First-principles data

Th7Fe3 intermetallic [No. 186] by PBE -> V/N 25 Å³/atom
AlB2-type B2Mo, under 4 GPa pressure by PBEsol -> V/N 9 Å³/atom; vs lab value: B2Mo (P6/mmm) at ambient pressure: volume 8.14 Å³/atom (diffraction)
Zn4TeSe3 [P-43m] by Stillinger-Weber (force field) -> B0 72 GPa
rock-salt AsSn, under 1.5 GPa pressure by optB88-vdW (remark: without LO-TO splitting) -> ω_max(Γ) 62 cm⁻¹
r-Al2Ti by r²SCAN -> V/N 16 Å³/atom; vs lab value: Al2Ti (Cmmm): volume 16.09 Å³/atom (diffraction)
NiPS4 [No. 12], freestanding sheet, 2-layer slab by LDA -> total magnetic moment per atom 0.0 Bohr magnetons per atom
F2K2O2Ti [No. 44] by r²SCAN+rVV10 -> theoretical density 3.25 g/cm^3, cohesive energy (E_coh) 5.17 eV per atom
ruthenium cobalt platinum silicide RuCo2PtSi4 [No. 166] by PBE -> theoretical density 8.714 g/cm^3, mean distance to the closest neighbouring atom 2.457 Å, lattice constant a 4.002 Å, length of lattice vector c 21.69 Å, mean Pt-site bond distance (CN = 8) 2.602 Å
FFeO2Pb [No. 99] by r²SCAN+U -> V/N 14 Å³/atom
silver aluminum iodide AgAlI4 [No. 88] by r²SCAN+rVV10 -> total magnetic moment per atom 0.0 Bohr magnetons per atom
akimotoite (MgO3Si) [No. 148], under 3 GPa pressure by BLYP -> computed bandgap energy 6.4 eV; vs lab value: MgO3Si (enstatite, Pbca) at ambient pressure: band gap 8.8 eV (300 K, normal-incidence specular reflectance)
erbium iridium platinum silicide Er2Ir3PtSi4 [No. 115] by PBE -> theoretical density 12.08 g/cm^3, energy above the convex hull of competing phases 30 meV atom⁻¹, N(EF) 0.37 per eV per atom
aluminum gallium nitride Al2GaN3 [No. 139] by PBEsol -> polycrystalline shear modulus in the Voigt-Reuss-Hill approximation 195.6 GPa, Young's modulus (Voigt–Reuss–Hill average) 466.6 GPa, elastic stiffness coefficient c11 569.4 GPa, elastic stiffness coefficient c12 21.02 GPa, elastic stiffness coefficient c13 172.5 GPa
ZnTe [F-43m], -2.4% biaxial strain in the (001) plane by optB86b-vdW -> V/N 28 Å³/atom; vs lab value: unstrained ZnTe (F-43m): volume 28.22 Å³/atom (diffraction)
rubidium scandium tungsten oxide RbScW2O8 [No. 164] by HSE06 -> total magnetic moment per atom 0.0 Bohr magnetons per atom
GeLi5N3 [No. 59] by r²SCAN+rVV10 -> theoretical density 3.07 g/cm^3, energy above the convex hull of competing phases 20 meV atom⁻¹, cohesive energy (E_coh) 3.58 eV per atom; vs lab value: GeLi5N3 (cubic, Ia-3): density 2.98 g/cm³ (X-ray)
GaAl2P2As [Imm2], (100) surface, 11.7 Å film by r²SCAN -> computed smallest valence-to-conduction band gap at the same k-point 1.715 eV
Al3AsSb2 [No. 156] by PBEsol -> elastic stiffness coefficient c13 31.96 GPa, elastic stiffness coefficient c33 113.8 GPa, elastic stiffness coefficient c44 27.50 GPa, ν_VRH 0.273, empirical Vickers hardness estimate 4.706 GPa, polycrystalline longitudinal elastic wave velocity vl 4.947 km/s
uranium nickel phosphide UNi4P2 [No. 136] by the Hubbard-I limit (on PBEsol, with multiplets scaled as the lanthanides' are) -> valence of the f ion in the Hubbard-I limit 4, energy cost of promoting an electron from the occupied bands into the f states within Hubbard-I 0.7 eV
YRh2Al3 intermetallic [No. 191] by r²SCAN -> formation energy from the elements -0.9 eV per atom
CaCuO2 [P4/mmm], at 5 GPa by r²SCAN -> frequency of the lowest Γ-point optical mode (negative values denote imaginary frequencies) 155.3 cm⁻¹
LaCu2 intermetallic [No. 191] by PBEsol -> frequency of the lowest Γ-point optical mode (negative values denote imaginary frequencies) 121.8 cm⁻¹, phonon-limited basal-plane resistivity at 300 K 15.57 μΩ cm, phonon-limited electrical resistivity ρc at 300 K 26.67 μΩ cm, electron-phonon interaction constant lambda 0.419, electron mean free path (EMFP) at 300 K 6.467 nm
hafnium niobium nitride HfNbN2 [No. 187], constrained to the HfWN2 lattice by PBEsol -> DOS within ~0.2 eV of EF 0.410 states/eV per atom, average Fermi velocity 3.848 10⁵ m/s, ħω_p (directional average) 4.024 eV, in-plane Drude plasma frequency 4.475 eV, c-axis unscreened plasma energy 2.920 eV, ⟨ρλ⟩ (orientational average) 12.67 10⁻¹⁶ Ω m²
cesium tungsten technetium arsenide CsWTc2As3 [No. 11] by r²SCAN+rVV10 -> theoretical density 6.91 g/cm^3, energy above the convex hull of competing phases 21 meV atom⁻¹, cohesive energy (E_coh) 4.88 eV per atom
HSe4Ta2 [No. 160] by r²SCAN -> V/N 20 Å³/atom
tantalum tungsten carbide Ta3W5C7 [No. 123] by r²SCAN -> B0 359 GPa
BiSbTe3 [No. 160], freestanding sheet, 3-layer slab by PBE+D3(BJ) -> cleavage energy 0.5 J/m2
magnesium lead selenide Mg3PbSe4 [No. 221] by revPBE -> computed bandgap energy 0.0 eV
magnesium vanadium chloride Mg2VCl6 [No. 162] by r²SCAN+U+rVV10 -> V/N 22 Å³/atom
potassium aluminum titanium oxide KAlTiO4 [No. 173] by r²SCAN -> theoretical density 2.58 g/cm^3, energy above the convex hull of competing phases 16 meV atom⁻¹, cohesive energy (E_coh) 5.98 eV per atom
ClNbO7W [No. 1] by r²SCAN+rVV10 -> V/N 14 Å³/atom
ordered Sn0.25Si0.75 [No. 115], +1.5% (001) biaxial strain by PBEsol -> elastic stiffness coefficient c33 110.2 GPa, elastic stiffness coefficient c44 56.19 GPa, total energy per atom referenced to zero strain 4.054 meV atom⁻¹, mean in-plane stress σ∥ (positive = tensile) 1.914 GPa, ν_VRH 0.231, polycrystalline longitudinal elastic wave velocity vl 6.068 km/s